DFT results

compound, space group, case, functional, remark, ω_max(Γ) [cm-1], experiment
GeBi4Te7, P-3m1, -1.6% strain applied along the [11-20] axis, r2SCAN+rVV10, without LO-TO splitting, 154, -
intermetallic Ni2AuZn, Cmmm, -, DFT-r2SCAN, without LO-TO splitting, 261, -
SO2, P21, at 1.5 GPa, rVV10, without LO-TO splitting, 1216, SO2 (Aea2) at ambient pressure: highest zone-centre phonon 1322 cm⁻¹ (infrared absorption)
zirconium vanadium antimonide (ZrVSb), I4/mmm, -, DFT-PBEsol, without LO-TO splitting, 292, -
titanium niobium gallium carbide (TiNb5Ga2C2), Amm2, -, DFT-PBEsol, without LO-TO splitting, 660, -
intermetallic Co2IrNi3Ga2, P-4m2, -, DFT-PBEsol, without LO-TO splitting, 271, -
Li2Ta2SeS3, P3m1, -, PET-OMat-S (machine-learned potential), without LO-TO splitting, 365, -
NbAs, I41md, -2% biaxial strain in the (110) plane, DFT-PBEsol, without LO-TO splitting, 306, "unstrained NbAs (non-centrosymmetric body-centred tetragonal (NbAs type), I41md): highest zone-centre phonon 268.2 cm⁻¹ (single crystal, 300 K, polarized micro-Raman)"
NaBiOTe, P4/nmm, -, DFT-PBEsol, without LO-TO splitting, 384, -
manganese cobalt selenide (MnCoSe2), P-4m2, -, rVV10, doubtful; without LO-TO splitting, 291, -
pyrite-type SiN2, -, "+1.5% strain along the [110] axis, no transverse cell relaxation", DFT-PBEsol, without LO-TO splitting, 1014, -
Ga2MoWO8F2, P-4m2, -1.6% strain applied along the [100] axis, DFT-r2SCAN, without LO-TO splitting, 1035, -
Ba2Cu(AsO4)2, C2/m, -, DFT-r2SCAN, without LO-TO splitting, 884, -
chalcopyrite AgGaSe2, I-42d, "+2.4% uniaxial strain along [110], other dimensions held", PET-OMAD-S+D3(BJ) (machine-learned potential), without LO-TO splitting, 239, unstrained AgGaSe2 (I-42d): highest zone-centre phonon 254.8 cm⁻¹ (Raman scattering)
Sm(SeO3)Cl, Pnma, -, DFT-r2SCAN, without LO-TO splitting, 872, -
Cs2Sc(HPO3)2Cl, P-3m1, -, DFT-r2SCAN, without LO-TO splitting, 2348, -